Simulation summary

- RuO2 (C2/m), biaxially strained by -0.5% in the (001) plane: PBEsol+DMFT electronic heat capacity coefficient γ 7.065 mJ/(mol K²) [experiment: RuO2 (P42/mnm): Sommerfeld coefficient = 5.13 mJ/(mol K²) (from 1.1 to 10 K, from the heat capacity, on a single crystal)]
- ZrNi4P2 (P42/mnm): PBEsol+DMFT electronic heat capacity coefficient γ 19.418 mJ/(mol K²)
- MoNi3 (Pm-3n): PBEsol+DMFT electronic heat capacity coefficient γ 2.924 mJ/(mol K²)
- NbPtGe (P-6m2), (11-20) facet, t_film = 6.5 Å: PBEsol+DMFT electronic heat capacity coefficient γ 9.666 mJ/(mol K²)
- BaSrNb2O6 (Imm2), in the unit cell of BaSrTi2O6: PBEsol+DMFT electronic heat capacity coefficient γ 7.17 mJ/(mol K²)
- Hf2CrN (Immm): PBEsol+DMFT electronic heat capacity coefficient γ 11.236 mJ/(mol K²)
- Co4PtNi4 (I4/mmm), (110) surface, 15.9 Å film: PBEsol+DMFT electronic heat capacity coefficient γ 339.57 mJ/(mol K²)
- CuCo4 (I4/m): PBEsol+DMFT electronic heat capacity coefficient γ 66.85 mJ/(mol K²)